First-principles data

## amorphous B0.5N0.5:H (24 at.% H, 3.210 g/cc)
r2SCAN+rVV10 results
remark: a learned potential made the glass; the glass is under strong stress; this method failed its lab check; its conductivities tend to be low
thermal conductivity at 100 K from Allen-Feldman theory: 0.501 W/(m K)
thermal conductivity at 150 K from Allen-Feldman theory: 0.975 W/(m K)
thermal conductivity at 200 K from Allen-Feldman theory: 1.45 W/(m K)
thermal conductivity at 250 K from Allen-Feldman theory: 1.88 W/(m K)
thermal conductivity at 400 K from Allen-Feldman theory: 2.83 W/(m K)
thermal conductivity at 500 K from Allen-Feldman theory: 3.22 W/(m K)

## MgNi2WO6 (#146)
r2SCAN+U results
formation energy relative to the convex hull: 63 meV per atom
calculated density: 6.72 g/cc

## orthorhombic ilvaite (CaFe3Si2O8(OH))
HSE06 results
calculated direct band gap: 1.60 eV

## BaAlSi4O3N5 (#36), T = 300 K
r2SCAN results
100 × F_cubic/F_harmonic at classical thermal displacements: 12
four-phonon scattering as a percentage of all scattering of heat-carrying phonons: 11
percentage of κ_lat carried by phonon coherences: 18

## L12 Ni3Co (#221), +2.4% (001) biaxial strain, out-of-plane dimension fixed
PET-OMat-S (machine-learned potential) results
softest optical mode frequency at q = 0 (negative if unstable): 175.5 cm⁻¹

## spinel CdIn2O4 (#227), (111) biaxial strain, ε = -1.2%
PBEsol results
remark: without LO-TO splitting
highest Γ-point phonon frequency: 593 cm⁻¹

## R-3m PtCoO2(01-12)/C2/m Ni3Sn4(001) junction
r2SCAN+rVV10 results
work of separation: 2.00 J m⁻²
shortest interatomic distance across the interface: 2.25 angstrom
Φ(PtCoO2) − Φ(Ni3Sn4): 0.76 eV

## A15 Mo3Pt (#223)
PBEsol results
atomic volume: 15.2 Å^3/atom
experiment: volume 15.50 Å³/atom (diffraction)

## RuIrNi2Al4 (Pmm2)
MACE-MPA-0 (machine-learned potential) results
atomic volume: 12.9 Å^3/atom

## YAgSn2S4 (#10)
PBEsol results
arithmetic mean of the Voigt and Reuss shear moduli: 26.46 GPa
Young's modulus E in the Hill approximation: 70.51 GPa
polycrystalline Poisson's ratio ν (Hill average): 0.332
isotropic aggregate V_P: 4.476 km/s
transverse sound velocity v_t of the polycrystalline aggregate: 2.244 km/s
Debye temperature from elastic wave velocities: 266.6 K

## MnVF5 (Immm)
r2SCAN+SOC results
V orbital magnetic moment (spin quantization axis along c): -0.046 Bohr magnetons

## Nb2Sn2S7Se (#156), at 1 gigapascals
rVV10 results
unit-cell edge length a: 3.583 angstrom
unit cell dimension c: 23.28 angstrom
calculated density: 4.660 g/cc
⟨d_NN⟩: 2.565 angstrom
⟨d_NN⟩ (Nb site, 6-fold coordination): 2.563 angstrom